Task: estimate the r²SCAN+rVV10 result for Y2SnI2 [R-3m].
Answer: average Bader volume of Y 17.2 Å^3, average Bader volume of Sn 42.8 Å^3 and average Bader volume of I 48.7 Å^3

Q: What does PBEsol give for Sn6SiO8 [F-43m]?
A: The bulk modulus B0 is 42 GPa.

Task: estimate the PBEsol result for the Y-Hf-Cu compound YHfCu [#129].
Answer: lowest Γ-point phonon frequency excluding acoustic modes (imaginary reported as negative) 83.18 1/cm

Q: What does r²SCAN+rVV10 with HSE06 band edges give for N on S's site in Ag2CdSnSeS3 [Cm] (site 2a at 0.86 0 0.72, in the growth that favours it most)?
A: The ΔHf (EF = E_VBM + Eg/2) is 3.37 eV.

Q: What does r²SCAN + SOC give for electrons in SnHPO3 [Cc]?
A: The S (600 K, doping 1e+18 cm⁻³) is -750 μV K⁻¹, the S (600 K, doping 1e+19 cm⁻³) is -552 μV K⁻¹, the S (600 K, doping 1e+20 cm⁻³) is -355 μV K⁻¹ and the S (600 K, doping 1e+21 cm⁻³) is -167 μV K⁻¹.

Task: estimate the r²SCAN result for a neutral vacant O site (Va_O) in terbium bismuth oxide Tb₂BiO₂ [#139] (O-rich).
Answer: unrelaxed defect formation energy 6.82 eV

Task: estimate the r²SCAN result for the cobalt nickel indium nitride Co₂NiInN [#123].
Answer: atomic volume 11 Å3/atom

Q: What does HSE06 give for Nb on the La site (Nb_La) in melt-quenched amorphous O₀.₆La₀.₄ (remark: this method missed its lab check; a learned potential made the glass; only 2 of 6 sites gave a value)?
A: The std. dev. over sites, vertical level vs. VBM, +2 → +1 is 0.04 eV and the std. dev. over sites, vertical level vs. VBM, +1 → 0 is 0.29 eV.

Task: estimate the r²SCAN result for the Fe-Ni-Rh compound FeNi₂Rh₅ [#139].
Answer: worst-axis ρ0λ 8.94 ×10⁻¹⁶ Ω m² and current spin polarization 14 %

Task: estimate the HSE06 result for Na₂Mn₃I₂Cl₆ [#166].
Answer: theoretical energy gap 4.0 eV

Task: estimate the r²SCAN+rVV10 result for the lithium scandium oxide Li₂Sc₂O [#227] (remark: the magnetic order is undecided).
Answer: largest local moment 0.23 μB, magnetic polarization J 0.16 T and Fermi-level spin polarization magnitude 18 %

Task: estimate the r²SCAN+rVV10 result for Al₇Sb₂Te₈ [#1].
Answer: atomic volume 33 Å3/atom

Task: estimate the r²SCAN+rVV10 result for the nickel vanadium telluride NiVTe [#164].
Answer: perceptual lightness L* 74, CIELAB a* -2, b* -2 and CIELAB chroma C* 3

Q: What does r²SCAN give for La2WO6 [P212121] (at 600 K)?
A: The phonon thermal conductivity along the a axis is 1.5 W/mK, the lattice thermal conductivity along the b axis is 1.5 W/mK and the c-axis phonon thermal conductivity kph is 1.5 W/mK.

In experiments on TlCrO3 (Pnma), the ordered moment is 2.46 μB (for Cr, 1.5 K, neutron powder diffraction).
Q: What does r²SCAN+U give for perovskite TlCrO₃?
A: The largest local moment is 2.41 μB, the magnetic polarization J is 0.00 T and the magnetic energy difference ΔE = E_other − EFM (lowest-energy other order) is -21 meV per magnetic atom.

Q: What does r²SCAN give for the lanthanum iridium platinum antimonide La₂Ir₃PtSb₄ [#115]?
A: The atomic volume is 22 Å3/atom.

Task: estimate the r²SCAN shifted to the HSE06 gap result for Tm₅(BO₃)₂F₉ [#15].
Answer: long-wavelength index of refraction 1.67, high-frequency dielectric constant 2.78, n at 589 nm 1.68, long-wavelength Δn 0.028, birefringence value (Δn) at λ = 589 nm 0.029 and V-number 86

Task: estimate the r²SCAN result for the calcium palladium phosphide Ca₃Pd₂P₄ [#12].
Answer: 46 component of the elastic stiffness tensor in Voigt notation -12.0 GPa

Q: What does r²SCAN+rVV10 give for Rb2Sc2TiS6 [C2/m]?
A: The electron density-of-states effective mass is 2.9 m_0, the effective density of states in the conduction band at 300 K is 1.2e+20 cm⁻³, the energy separation between the two lowest conduction bands is 0.09 eV, the hole effective mass mh* is 0.63 m_0, the hole DOS effective mass is 1.7 m_0 and the effective density of states in the valence band at 300 K is 5.3e+19 cm⁻³.

Task: estimate the r²SCAN+rVV10 result for a (100)-oriented Hg₂TeS surface [#115] (top layer HgTe, then HgS).
Answer: workfunction 5.0 eV

Task: estimate the r²SCAN result for Pd4S [P-421c].
Answer: average on-site IFC (Pd) 109 N/m and average on-site IFC (S) 128 N/m

Task: estimate the r²SCAN shifted to the HSE06 gap result for BaBiAtO₆ [#149].
Answer: index of refraction at 589 nm for light polarized perpendicular to the c-axis 2.28 and n (E ∥ c, λ = 589 nm) 2.08

Task: estimate the r²SCAN result for Rb2KRuF6 [C2/m].
Answer: E_hull 1 meV/atom, cohesive energy per atom 4.02 eV atom⁻¹ and crystal density 3.97 g/cm^3

Task: estimate the r²SCAN with HSE06 band edges result for As on the Se site (As_Se) in Cu₃POSe₃ [#8] (2a position (1.0, 0, 0.36), optimal growth conditions for forming this defect).
Answer: ΔHf (EF = E_VBM + Eg/2) 0.55 eV

Task: estimate the PBEsol result for a (001)-oriented RbSbO₂ surface [#15] (slab thickness = 4.7 Å).
Answer: valence band maximum below the vacuum level 4.4 eV

Task: estimate the r²SCAN result for the silver bismuth cadmium fluoride AgBiCdF₆ [#174].
Answer: shortest Ag–F bond length 2.34 Å, shortest Cd–F bond length 2.36 Å and shortest Bi–F bond length 2.38 Å

Q: What does PBEsol give for the silver palladium phosphide AgPdP [#216]?
A: The atomic volume is 16 Å3/atom.

Q: What does r²SCAN+rVV10 give for a eulytite-type bismuth germanate (100)/tetragonal strontium peroxide (001) stack?
A: The work per unit area to separate the interface into two free surfaces is 0.36 J m⁻² and the shortest nearest-neighbor distance across the interface is 2.53 Å.

Task: estimate the r²SCAN result for CoRuSi [P4/nmm].
Answer: Co 3d electron count per atom (filled states) 7.9, occupied Co 3d band center relative to the Fermi level -2.42 eV, Ru 4d electron count per atom (filled states) 7.4, occupied Ru 4d band center relative to the Fermi level -2.80 eV, Si 3p electron count per atom (filled states) 2.8 and occupied Si 3p band center relative to the Fermi level -4.53 eV

Task: estimate the r²SCAN+U and HSE06 result for cobalt hydroxybromide (Co₂(OH)₃Br) [#12].
Answer: high-frequency dielectric constant 3.25, ionic dielectric constant ε_ion 2.68, refractive index n 1.80, optical birefringence 0.041, sub-bandgap reflectance 0.082 and αel 10.6 Å³ per formula unit

Task: estimate the HSE06 result for a vacant Sb site (Va_Sb) in protactinium rhodium antimonide Pa₃Rh₃Sb₄ [#220].
Answer: (1+/2+) double donor level above the valence band 0.34 eV and (1+/2+) double donor level below the conduction band 0.57 eV

Task: estimate the r²SCAN+D3(BJ)-ATM result for a two-dimensional crystal of InGa₂TeSe₂ [#8] (1-layer-thick film).
Answer: cleaving energy 0.2 J m⁻²